Computed values

r2SCAN-L predicts that MgTiN2 (space group R-3m) has an average volume per atom of 9.7 Å^3/atom. DFT (r2SCAN) predicts that orthorhombic nickel antimonide Ni$_5$Sb (space group Cmmm, No. 65) has an average volume per atom of 11.8 Å^3/atom. DFT (r2SCAN) gives orthorhombic GeO$_4$W (space group Pnna, No. 52) an average volume per atom of 13.2 Å^3/atom. hybrid DFT (HSE06) gives orthorhombic Ca-Rh-Sn compound CaRh$_2$Sn$_2$ (space group Fmmm, No. 69) an average volume per atom of 21.5 Å^3/atom. r2SCAN+D4 gives BaTi5O11 (space group P21/c) an average volume per atom of 11.8 Å^3/atom. Experimentally, it has a volume of 11.77 Å³/atom (diffraction). DFT-PBEsol gives Zr2TiCu3 (space group P4/mmm) an average volume per atom of 15.8 Å^3/atom. DFT (r2SCAN) predicts that hexagonal Cu$_2$SbTe (space group P$\bar{6}$m2, No. 187) has an average volume per atom of 19.9 Å^3/atom. DFT (r2SCAN) predicts that monoclinic CS$_3$Zr$_6$ (space group P2$_1$/c, No. 14) has an average volume per atom of 17.6 Å^3/atom. r2SCAN+D3(BJ) predicts that monoclinic Pt$_3$S$_3$Se$_5$Sn (space group Pm, No. 6) (biaxial ε$_∥$ = +1%, (001) plane) has an average volume per atom of 21.7 Å^3/atom. hybrid DFT (HSE06) gives orthorhombic copper cadmium scandium telluride CuCd$_2$ScTe$_4$ (space group Ama2, No. 40) an average volume per atom of 33.1 Å^3/atom. r2SCAN+rVV10 predicts that triclinic C$_{17}$H$_{14}$O$_7$ (space group P$\bar{1}$, No. 2) has an average volume per atom of 9.2 Å^3/atom. DFT (r2SCAN) predicts that trigonal La-In-Sn compound La$_3$In$_2$Sn (space group P$\bar{3}$m1, No. 164) has an average volume per atom of 31.0 Å^3/atom.